Computed values

## La2CdPtO6 in R-3
evGW@r2SCAN results
remark: doubtful: differences from other cells or methods may come from unequal k-meshes, smearings or other settings
calculated smallest direct gap: 4.085 eV

## HfPb2GeO8 in Cmm2
DSH results
calculated smallest direct gap: 2.581 eV

## Br₄GaHg in P1̄, No. 2
PBE0 results
calculated smallest direct gap: 4.261 eV

## F₄Fr₅H in I4/m, No. 87, (110) surface, slab thickness = 13.7 Å
HSE06 hybrid DFT results
calculated smallest direct gap: 3.634 eV

## GaBNP in P3m1, (11-20) surface, 7.9 Å film
HSE06 hybrid DFT results
calculated smallest direct gap: 2.182 eV

## Nb₂O₅ in P1̄, No. 2, P = 16 GPa
HSE06+D3 results
calculated smallest direct gap: 3.716 eV
hole mass (harmonic mean over directions): 1.020 m_e
measured: Nb2O5 (orthorhombic, Pbam) at ambient pressure: band gap = 3.5 eV

## As₂GeZn in P4̄m2, No. 115
HSE06 hybrid DFT results
remark: doubtful
calculated smallest direct gap: 0.303 eV
measured: As2GeZn (chalcopyrite, I-42d): band gap = 1.15 eV (at Γ)

## Ge₄P₄Ru in P1, No. 1, -1.5% [100] uniaxial strain
HSE06 hybrid DFT results
calculated smallest direct gap: 1.902 eV
energy relative to the unstrained cell: 2.055 meV/atom
uniaxial stress, positive in tension: -2.396 GPa

## BaNaTe₃Y in Cmcm, No. 63
r2SCAN meta-GGA results
calculated smallest direct gap: 1.551 eV

## Al₃InSe₄ in P6₃mc, No. 186
HSE06+D3(BJ) results
calculated smallest direct gap: 2.476 eV
hole mass (harmonic mean over directions): 0.413 m_e
shear modulus (Hill average): 21.17 GPa
Young's modulus (Hill average): 53.00 GPa
elastic constant C11: 95.44 GPa
elastic constant C12: 27.91 GPa

## CdO₃Sn in P2₁/m, No. 11, -1.5% [010] uniaxial strain
HSE06 hybrid DFT results
calculated smallest direct gap: 2.438 eV
measured: unstrained CdO3Sn (Pnma): band gap = 3.0 eV (powder)

## Al₂As₄In₅P₃ in R3m, No. 160, [11̄00], [0001] shear strain component = +2.25%
GGA-PBEsol results
calculated smallest direct gap: 0.263 eV

## Cl₆LiPbRb in P312, No. 149, (112̄0) surface, slab thickness = 9.9 Å
HSE06 hybrid DFT results
calculated smallest direct gap: 1.559 eV

## AsO₆SbSr in P312, No. 149, (112̄0) surface, slab thickness = 7.7 Å
HSE06 hybrid DFT results
calculated smallest direct gap: 4.122 eV

## Li₂S₃Te in P2₁/c, No. 14
HSE06 hybrid DFT results
remark: doubtful: the result may owe much to the strain of another method's geometry
calculated smallest direct gap: 1.470 eV
measured: optical gap = 1.95 eV (at an unstated temperature, from the optical absorption spectrum)

## IrSiTe in P2₁/c, No. 14
HSE06 hybrid DFT results
calculated smallest direct gap: 1.783 eV

## AlBrI₂ in P1̄, No. 2, P = 8 GPa
r2SCAN+D3(BJ) results
calculated smallest direct gap: 1.240 eV

## C₃Ca₃Se in P6̄m2, No. 187, under uniaxial strain of -2.25% in the [0001] direction, other dimensions fixed
HSE06 hybrid DFT results
calculated smallest direct gap: 2.813 eV
energy relative to the unstrained cell: 4.157 meV/atom
uniaxial stress, positive in tension: -3.137 GPa

## C₁₈H₄Cl₄As₄S₄ in P1̄, No. 2, +3% [001] uniaxial strain
r2SCAN+D4 results
calculated smallest direct gap: 1.013 eV

## delafossite CuO₂Sc in R3̄m, No. 166
HISS results
calculated smallest direct gap: 4.362 eV
measured: optical gap = 3.88 eV (3-layer polytype, powder, UV-vis absorption spectra)

## Hf₂S₃Se in Pm, No. 6, -0.75% isotropic strain within the (100) plane
HSE06+D3 results
calculated smallest direct gap: 1.615 eV
energy relative to the unstrained cell: 1.478 meV/atom
mean in-plane stress, positive in tension: -1.254 GPa

## O₄PtSe in Cmcm, No. 63, P = 2.5 GPa
DD-RSH-CAM results
calculated smallest direct gap: 2.253 eV

## CaClI in C2/m, +1.5% uniaxial strain along [001]
PBEsol+D3 results
calculated smallest direct gap: 4.053 eV

## F₃InTl in I4/mmm, No. 139
HISS results
calculated smallest direct gap: 4.753 eV

## trigonal GeSb₄Te₇
SCAN0 results
calculated smallest direct gap: 1.105 eV

## CdMg₂S₅Zn₂ in I4̄m2, No. 119, (100) surface, slab thickness = 7.8 Å
HSE06 hybrid DFT results
calculated smallest direct gap: 3.401 eV

## Ba2NH in P-3m1
rVV10 results
calculated smallest direct gap: 1.589 eV

## P₄S₉ in P2₁/c, No. 14, under uniaxial strain of +2% in the [100] direction, other dimensions fixed
r2SCAN+D4 results
calculated smallest direct gap: 2.928 eV

## BeHgS₃Zn in Imm2, No. 44, +1.5% isotropic strain within the (100) plane
HSE06 hybrid DFT results
calculated smallest direct gap: 2.206 eV

## BaAg2TiF8 in P2/m, +1.5% biaxial strain in the (100) plane, other dimensions held
B3PW91 results
calculated smallest direct gap: 4.115 eV

## Cs₂HgRb₂Sb₂ in R3̄m, No. 166, -1% isotropic strain within the (0001) plane
GGA-PBEsol results
calculated smallest direct gap: 0.958 eV

## Cd₄Se₂Te₃Zn in R3m, No. 160, constrained to the Hg₄ZnSe₂Te₃ lattice
HSE03 results
calculated smallest direct gap: 0.775 eV